DFT results

Calculations on TmTe3 in Cmcm with r2SCAN+rVV10 (remark: 4f levels left out) yield an E above hull of 3 meV per atom, an electronic DOS g(EF) of 0.20 per eV per atom, a band-structure Sommerfeld coefficient γ_band of 1.84 mJ/(mol K²), a density of 7.83 g/cm^3 and an energy of formation including the spin-orbit interaction of -1.007 eV atom⁻¹.
Calculations on Al1 N1 O1 Zn1 in Pmc21 with r2SCAN, harmonic, at constant volume yield a r2SCAN harmonic phonon heat capacity at 298 K of 69.6 J/(mol K).
Calculations on Co2 Ir1 Pt3 Rh2 in Fmmm (keeping the IrRh2Co2Ni3 lattice) with PBEsol+DMFT yield an electronic heat capacity coefficient of 42.920 mJ/(mol K²).
Calculations on Ba1 Ca2 Se3 in P-3m1 with r2SCAN+rVV10 yield a lattice vibrational entropy at 50 K of 26.4 J/(mol K), a lattice vibrational entropy at 100 K of 85.2 J/(mol K), a lattice vibrational entropy at 200 K of 172.8 J/(mol K), a lattice vibrational entropy at 298 K of 229.2 J/(mol K), a lattice vibrational entropy at 600 K of 331.2 J/(mol K) and a lattice vibrational entropy at 1000 K of 407.4 J/(mol K).
With DFT (r2SCAN), we obtain for Au1 In1 Sr1 Zn2 in Imm2 an E above hull of 46 meV per atom, a cohesive energy of 2.57 eV atom⁻¹, an electronic DOS g(EF) of 0.49 per eV per atom, a band-structure Sommerfeld coefficient γ_band of 5.75 mJ/(mol K²), a density of 7.87 g/cm^3 and an energy of formation including the spin-orbit interaction of -0.463 eV atom⁻¹.
Calculations on Ce2 Pu1 S6 Y3 in C2/m with DFT (r2SCAN) yield an E above hull of 3 meV per atom, a cohesive energy of 5.73 eV atom⁻¹, an electronic DOS g(EF) of 0.61 per eV per atom, a band-structure Sommerfeld coefficient γ_band of 17.2 mJ/(mol K²), a density of 6.08 g/cm^3 and an energy of formation including the spin-orbit interaction of -2.279 eV atom⁻¹.
With r2SCAN+rVV10, we obtain for galena (PbS) in Fm-3m a heat capacity Cv at 50 K of 25.6 J/(mol K), a heat capacity Cv at 100 K of 39.2 J/(mol K), a heat capacity Cv at 200 K of 46.6 J/(mol K), a heat capacity Cv at 298 K of 48.4 J/(mol K), a heat capacity Cv at 600 K of 49.4 J/(mol K) and a heat capacity Cv at 1000 K of 49.8 J/(mol K). When it is measured, the heat capacity is 49.5 J/(mol K) (298.15 K, evaluated compilation).
With DFT (r2SCAN), we obtain for ZnAl2SeS3 in P1 a heat capacity Cv at 50 K of 35.0 J/(mol K), a heat capacity Cv at 100 K of 79.8 J/(mol K), a heat capacity Cv at 200 K of 130.9 J/(mol K), a heat capacity Cv at 298 K of 151.2 J/(mol K), a heat capacity Cv at 600 K of 168.0 J/(mol K) and a heat capacity Cv at 1000 K of 172.2 J/(mol K).
With DFT (r2SCAN), we obtain for B2 Ir2 Rh1 Sc1 in Cmmm an E above hull of 63 meV per atom, a cohesive energy of 6.72 eV atom⁻¹, an electronic DOS g(EF) of 0.24 per eV per atom, a band-structure Sommerfeld coefficient γ_band of 3.30 mJ/(mol K²), a density of 12.03 g/cm^3 and an energy of formation including the spin-orbit interaction of -0.689 eV atom⁻¹.
With PBEsol+DMFT, we obtain for P1 Pd1 Sr1 (1 0 0) in I41md (6.3 Å thick) an electronic heat capacity coefficient of 3.921 mJ/(mol K²).
Calculations on Ni4Zn5 in I4/mmm with DFT (r2SCAN) yield an E above hull of 88 meV per atom, a cohesive energy of 3.04 eV atom⁻¹, an electronic DOS g(EF) of 0.52 per eV per atom, a band-structure Sommerfeld coefficient γ_band of 10.98 mJ/(mol K²) and a density of 8.73 g/cm^3.
Calculations on cubic AlAs with r2SCAN, quasi-harmonic to first order, at constant pressure, with the electrons' part, if any yield a r2SCAN isobaric heat capacity at 300 K of 44.0 J/(mol K). When AlAs (F-43m) is measured, the heat capacity is 45.8 J/(mol K) (cubic, 300 K).